Experimental results

LaSe (Fm-3m, Z = 4, diffraction) was studied experimentally, and its unit-cell volume equals 220.8 Å³.

Gd2MgNi2 (P4/mbm, 10 atoms per cell, single crystal, single-crystal X-ray diffraction) was studied experimentally, and its unit-cell volume equals 207.6 Å³.

NaYbSe2 (R-3m, hexagonal axes, Z = 3, 298 K, diffraction) was studied experimentally, and its unit-cell volume equals 296.1 Å³.

As measured, NH6ZnC3PO3 (P21/c, Z = 4, 150 K, diffraction) is found to have a unit-cell volume of 556.4 Å³.

EuB6 (cubic, Pm-3m, 7 atoms per cell) was studied experimentally, and its unit-cell volume equals 72.15 Å³.

NiH8C6SN2O4 (Cmcm, 88 atoms per cell, 293 K, diffraction) was studied experimentally, and its unit-cell volume equals 777.1 Å³.

As measured, LaRh3B2 (hexagonal kagome-layered structure, P6/mmm, 6 atoms per cell, powder X-ray diffraction refinement) is found to have a unit-cell volume of 81.76 Å³.

As measured, NaIO3 (Cmmm, Z = 2, diffraction) is found to have a unit-cell volume of 148.3 Å³.

NaTi2SiH4O9 (P42/mcm, 68 atoms per cell, diffraction) was studied experimentally, and its unit-cell volume equals 742.2 Å³.

As measured, CrO2 (rutile, P42/mnm, Z = 2) is found to have a unit-cell volume of 57.05 Å³.

As measured, KHo(MoO4)2 (orthorhombic layered, Pbcn, 48 atoms per cell, single crystal, 273 K, Pbcn setting, single-crystal XRD) is found to have a unit-cell volume of 731.5 Å³.

BaGd2PtO5 (P4/mbm, Z = 2, diffraction) was studied experimentally, and its unit-cell volume equals 259.1 Å³.

As measured, Co3S4 (H1_1 (spinel type), Fd-3m, Z = 8, diffraction) is found to have a unit-cell volume of 835.9 Å³.

As measured, Cs2PdBr6 (Fm-3m, 36 atoms per cell) is found to have a unit-cell volume of 1198 Å³.

K2SiF6 (K2PtCl6 type, Fm-3m, 36 atoms per cell) was studied experimentally, and its unit-cell volume equals 546.1 Å³.

C16H16CdN6O8 (P-1, 47 atoms per cell, 173 K, diffraction) was studied experimentally, and its unit-cell volume equals 446.1 Å³.

NaTi2(PO4)3 (R-3c, hexagonal axes, Z = 6) was studied experimentally, and its unit-cell volume equals 1363 Å³.

YbMn2Sb2 (trigonal CaAl2Si2-type, P-3m1, 5 atoms per cell, 300 K, powder XRD) was studied experimentally, and its unit-cell volume equals 132.2 Å³.

As measured, NiBr2 (R-3m, hexagonal axes, 9 atoms per cell, diffraction) is found to have a unit-cell volume of 217.9 Å³.

ErMnO3 (hexagonal, P63cm, Z = 6, powder, XRD Rietveld refinement) was studied experimentally, and its unit-cell volume equals 369.6 Å³.

C10H20CaN2O8S2 (P-1, 43 atoms per cell, 293 K, diffraction) was studied experimentally, and its unit-cell volume equals 409.3 Å³.

Sn21H14Cl16O20 (R32, hexagonal axes, Z = 3, diffraction) was studied experimentally, and its unit-cell volume equals 3827 Å³.

As measured, USn3 (L1_2 (AuCu3 type), Pm-3m, 4 atoms per cell) is found to have a unit-cell volume of 97.9 Å³.

As measured, Zr4Co4Si7 (Co4Zr4Ge7 type, I4/mmm, 60 atoms per cell) is found to have a unit-cell volume of 851.6 Å³.

As measured, Ti2AlC (P63/mmc, 8 atoms per cell, powder, XRD) is found to have a unit-cell volume of 108.8 Å³.

As measured, C8H6CdCl2N4 (Cmcm, 84 atoms per cell, 223 K, diffraction) is found to have a unit-cell volume of 1032 Å³.

As measured, CoAl (B2, Pm-3m, 2 atoms per cell) is found to have a unit-cell volume of 23.47 Å³.

NaNdTiO4 (tetragonal, P4/nmm, 14 atoms per cell, X-ray diffraction) was studied experimentally, and its unit-cell volume equals 180.8 Å³.

Y2Ti2O7 (pyrochlore, Fd-3m, Z = 8, X-ray diffraction) was studied experimentally, and its unit-cell volume equals 1027 Å³.

SrZn2Si2 (I4/mmm, Z = 2, powder X-ray diffraction) was studied experimentally, and its unit-cell volume equals 193.7 Å³.

As measured, YPtMg (P-62m, Z = 3, powder X-ray diffraction) is found to have a unit-cell volume of 190.3 Å³.

Na2Sn2C3O6F3 (P-1, 32 atoms per cell, 293 K, diffraction) was studied experimentally, and its unit-cell volume equals 446.4 Å³.